Computed values

| crystal | space group | method | remark | result | measured |
|---|---|---|---|---|---|
| LaNb₇O₁₂ | P2₁/c, #14 | HSE06 | - | theoretical direct gap Eg^dir 1.21 eV; bandgap calculated with spin–orbit coupling (SOC) 1.21 eV | - |
| CuNbO₄ | Imma, #74 | r2SCAN | - | theoretical direct gap Eg^dir 0.46 eV | - |
| C₁₂H₁₄N₄O₅ | P1̄, #2 | HSE06 | - | theoretical direct gap Eg^dir 2.83 eV; bandgap calculated with spin–orbit coupling (SOC) 2.82 eV | - |
| BiCsNa | P1̄, #2 | HSE06 | - | theoretical direct gap Eg^dir 0.75 eV; bandgap calculated with spin–orbit coupling (SOC) 0.24 eV; theoretical Eg^dir (with SOC) 0.40 eV | - |
| MgCd2O3 | Cmc21 | HSE06 | - | theoretical direct gap Eg^dir 2.26 eV; bandgap calculated with spin–orbit coupling (SOC) 2.25 eV; crystal density 5.63 g/cm^3; decomposition energy (negative if stable) 39 meV atom⁻¹ | - |
| BiFRb₄ | Cmcm, #63 | HSE06 | - | theoretical direct gap Eg^dir 0.70 eV; bandgap calculated with spin–orbit coupling (SOC) 0.32 eV; theoretical Eg^dir (with SOC) 0.32 eV | - |
| Cu₂S₃SiTeZn | P1, #1 | HSE06 | - | theoretical direct gap Eg^dir 2.32 eV; bandgap calculated with spin–orbit coupling (SOC) 2.26 eV | - |
| CrF₂K₅O₄ | Amm2, #38 | HSE06 | - | theoretical direct gap Eg^dir 2.60 eV | - |
| CoF₄Rb | P1̄, #2 | r2SCAN+U | - | theoretical direct gap Eg^dir 2.55 eV | - |
| Mn2SnF6 | P-31m | r2SCAN+U | - | theoretical direct gap Eg^dir 3.81 eV; bandgap calculated with spin–orbit coupling (SOC) 3.48 eV | - |
| Mn4Ta2O9 | P-3c1 | HSE06 | - | theoretical direct gap Eg^dir 4.04 eV | band gap = 3.5 eV (powder, UV-vis diffuse reflectance) |
| OsSSb | P2₁/c, #14 | HSE06 | - | theoretical direct gap Eg^dir 2.04 eV; bandgap calculated with spin–orbit coupling (SOC) 1.81 eV; theoretical Eg^dir (with SOC) 1.92 eV | band gap = 1.2 eV (thermal gap, from data above 700 K, resistivity vs temperature) |
| AlAs₂Cs₂K | Ibam, #72 | HSE06 | - | theoretical direct gap Eg^dir 1.58 eV; bandgap calculated with spin–orbit coupling (SOC) 1.57 eV | - |
| sulvanite Cu₃NbS₄ | P4̄3m, #215 | HSE06 | - | theoretical direct gap Eg^dir 3.11 eV; bandgap calculated with spin–orbit coupling (SOC) 2.59 eV | - |
| BaHgS₂ | Pmc2₁, #26 | PBE0 | - | theoretical direct gap Eg^dir 2.70 eV | - |
| Sm2Ti2O7 | Fd-3m | r2SCAN | 4f levels left out | theoretical direct gap Eg^dir 3.30 eV | band gap = 3.5 eV |
| C₁₃H₁₃BrF₃NO₅ | P1̄, #2 | HSE06 | - | theoretical direct gap Eg^dir 4.65 eV; bandgap calculated with spin–orbit coupling (SOC) 4.61 eV | - |
| C₁₅H₁₃NO₄ | P1̄, #2 | r2SCAN+rVV10 | - | theoretical direct gap Eg^dir 2.82 eV | - |
| BaCrLaO₄ | I4mm, #107 | HSE06 | - | theoretical direct gap Eg^dir 3.86 eV | - |
| O₄Ra₂Sn | I4/mmm, #139 | HSE06 | - | theoretical direct gap Eg^dir 4.22 eV; bandgap calculated with spin–orbit coupling (SOC) 3.79 eV; theoretical Eg^dir (with SOC) 4.10 eV | - |
| Cs₂Cu₂O₆Pu | R3̄m, #166 | HSE06 | - | theoretical direct gap Eg^dir 1.58 eV | - |
| Br₂Cl₄PuRb₂ | C2/m, #12 | HSE06 | - | theoretical direct gap Eg^dir 2.75 eV | - |
| CaNb₂S₄ | Pbcm, #57 | HSE06 | - | theoretical direct gap Eg^dir 1.50 eV; bandgap calculated with spin–orbit coupling (SOC) 1.11 eV | - |
| As₂CaSi | I4̄2d, #122 | HSE06+D3 | - | theoretical direct gap Eg^dir 1.75 eV; bandgap calculated with spin–orbit coupling (SOC) 1.33 eV; crystal density 4.01 g/cm^3; decomposition energy (negative if stable) 78 meV atom⁻¹ | - |
| AgCoF₃ | R3̄c, #167 | GW (G₀W₀@r2SCAN) | - | theoretical direct gap Eg^dir 3.30 eV; bandgap calculated with spin–orbit coupling (SOC) 3.24 eV; VBM quasiparticle weight Z 0.72; quasiparticle renormalization factor Z at the CBM 0.84 | - |
| KTcF5 | C2/c | HSE06 | - | theoretical direct gap Eg^dir 3.51 eV | - |
| AsKNa₂O₄ | Pmn2₁, #31 | HSE06 | - | theoretical direct gap Eg^dir 5.52 eV; bandgap calculated with spin–orbit coupling (SOC) 5.45 eV | - |
| AsInNa | C2/m, #12 | HSE06 | - | theoretical direct gap Eg^dir 0.93 eV; bandgap calculated with spin–orbit coupling (SOC) 0.73 eV | - |
| C13H12N2O2 | P21 | r2SCAN+rVV10 | - | theoretical direct gap Eg^dir 1.61 eV | - |
| CaLaMnO₆Sn | P1, #1 | r2SCAN+U | - | theoretical direct gap Eg^dir 1.23 eV; bandgap calculated with spin–orbit coupling (SOC) 1.09 eV | - |
| O₅Te₂ | P2₁, #4 | r2SCANh | - | theoretical direct gap Eg^dir 3.40 eV; bandgap calculated with spin–orbit coupling (SOC) 3.22 eV; crystal density 5.63 g/cm^3; decomposition energy (negative if stable) -7 meV atom⁻¹ | density = 5.69 g/cm³ |
| Ba3NiSb2O9 | P63mc | HSE06 | - | theoretical direct gap Eg^dir 2.38 eV; bandgap calculated with spin–orbit coupling (SOC) 2.38 eV | - |